DFT results

C₁₂H₁₀CdN₂O₄ in #98 by r2SCAN+rVV10 shifted to the HSE06 gap -> no(589 nm) 1.85, refractive index along the c axis at 589 nm 1.58
CsAgUSe₃ in #63 by r2SCAN+rVV10 shifted to the HSE06 gap -> theoretical energy difference ΔE (absorption onset minus band gap) 0.34 eV, lowest photon energy with direct absorption coefficient α_dir ≥ 10 μm⁻¹ 2.57 eV, absorption coefficient at 589 nm from direct transitions 0.028 per μm, photovoltaic efficiency limit of a 0.5 μm film from direct optical transitions 14.7 %
MnP-type WP, (011) face by r2SCAN -> WF 5.0 eV
Mo₃GaC₂ in #194, on the lattice of Nb3GaC2 by r2SCAN+rVV10 -> density of electronic states g(E) within roughly 0.4 eV on either side of the Fermi level 0.693 states/eV per atom
α-Mg₂V₂O₇ in #14, Pm(Mg), site 4e at 0.31 0.11 0.18 by r2SCAN with HSE06 band edges (remark: further charges may be stable) -> zero-phonon line for hole capture in charge state 0 3.71 eV, structural relaxation energy after a defect of charge 0 captures a hole 0.40 eV, mean phonon energy of the q → q + 1 hole-capture transition with q = 0 89 meV, Huang–Rhys factor S (lower bound, hole capture, q = 0) 4.5, classical hole capture barrier (q = 0) 6.87 eV, luminescence peak if a centre of charge 0 captures a hole radiatively 3.31 eV
AcAgS2 in P21/c by r2SCAN -> energy above the ground-state hull 0.0 meV atom⁻¹, E_coh 4.75 eV/atom, density ρ 6.76 g/cm3, formation energy per atom including spin-orbit coupling -1.672 eV/atom
Na2LiRhCl6 in R3 by PBEsol -> ΔHf -1.4 eV/atom
BaCo₂N₂ in #164 by r2SCAN -> maximum local moment m_max 1.85 μB, μ0M 0.00 T, unsigned degree of spin polarisation at EF 0.00 %, lowest energy among non-FM spin configurations, referenced to FM -182 meV per magnetic atom
AlAu₃O₆ in #12, -0.5% uniaxial strain along [010] by r2SCAN -> E(ε) − E(0) 0.294 meV atom⁻¹, applied uniaxial stress (σ > 0 for tension) -1.193 GPa
Pr₂Mn₃Cu₉As₇ in #174 by r2SCAN -> N(EF) 0.084 per eV per atom
NiWO4 in P2/c, -2% biaxial strain in the (001) plane by r2SCAN (remark: not the ground state) -> maximum spin magnetic moment on a single atom 1.661 μB, E(ε) − E(0) 8.354 meV atom⁻¹, half-trace of the in-plane stress tensor (compression negative) -6.485 GPa [experimental value: unstrained NiWO4 (P2/c): ordered moment = 2.25 μB (single crystal, for Ni, single-crystal neutron diffraction)]
ScAlO3 in R-3 by r2SCAN -> softest optical mode frequency at q = 0 (negative if unstable) 237.3 cm^-1, direction-averaged lattice contribution to the thermal conductivity at 300 K 15.11 W/(m K), 300 K lattice thermal conductivity (LTC) transverse to the c axis 14.85 W/(m K), κph ∥ c at 300 K 15.62 W/(m K), average κL at 300 K (isotopically pure) 15.12 W/(m K)